Reported measurements

Task: give the experimental result for Cu3VS4 (sulvanite, P-43m, Z = 1).
Answer: cell volume V 156.9 Å³

Q: What cell volume V has been measured for Hg2Os2O7 (cubic pyrochlore, Fd-3m, 88 atoms per cell, 300 K, powder XRD)?
A: 1077 Å³.

Q: What cell volume V has been measured for NiC2S2N2 (C2/m, Z = 2, 2 K, diffraction)?
A: 223.5 Å³.

Q: What cell volume V has been measured for DyNi4As2 (Fe4ZrSi2 type, P42/mnm, 14 atoms per cell)?
A: 197 Å³.

Task: give the experimental result for NBr3O4F10 (P21212, 72 atoms per cell, diffraction).
Answer: cell volume V 1117 Å³

Q: What cell volume V has been measured for TiO (fcc, Fm-3m, 8 atoms per cell)?
A: 72.88 Å³.

Q: What cell volume V has been measured for Ba2BiSbO6 (R-3, hexagonal axes, 30 atoms per cell, diffraction)?
A: 469.7 Å³.

Task: give the experimental result for MgNi2 (MgNi2 type, P63/mmc, 24 atoms per cell, 298 K, secondary phase, in situ under 25 bar D2, neutron powder diffraction).
Answer: cell volume V 321 Å³

Q: What cell volume V has been measured for Fe5SiB2 (tetragonal Cr5B3 type, I4/mcm, 32 atoms per cell, 300 K, powder XRD)?
A: 318.5 Å³.

Q: What cell volume V has been measured for Lu2Ni21B6 (Fm-3m, Z = 4, 298 K)?
A: 1202 Å³.

Q: What cell volume V has been measured for Rb2Nb2P2S11 (P21/m, Z = 2, diffraction)?
A: 867.6 Å³.

Task: give the experimental result for NdNi2Sn2 (I4/mmm, 10 atoms per cell, diffraction).
Answer: cell volume V 196.9 Å³

Task: give the experimental result for Sr2Fe3Se2O3 (Pbam, Z = 2, 298 K, synchrotron powder X-ray diffraction).
Answer: cell volume V 319.4 Å³

Q: What cell volume V has been measured for Na2HgO2 (I4/mmm, Z = 2, diffraction)?
A: 155.8 Å³.

Task: give the experimental result for MoC (η, hexagonal, P63/mmc, 12 atoms per cell).
Answer: cell volume V 114.3 Å³

Q: What cell volume V has been measured for Li (Im-3m, 2 atoms per cell)?
A: 43.24 Å³.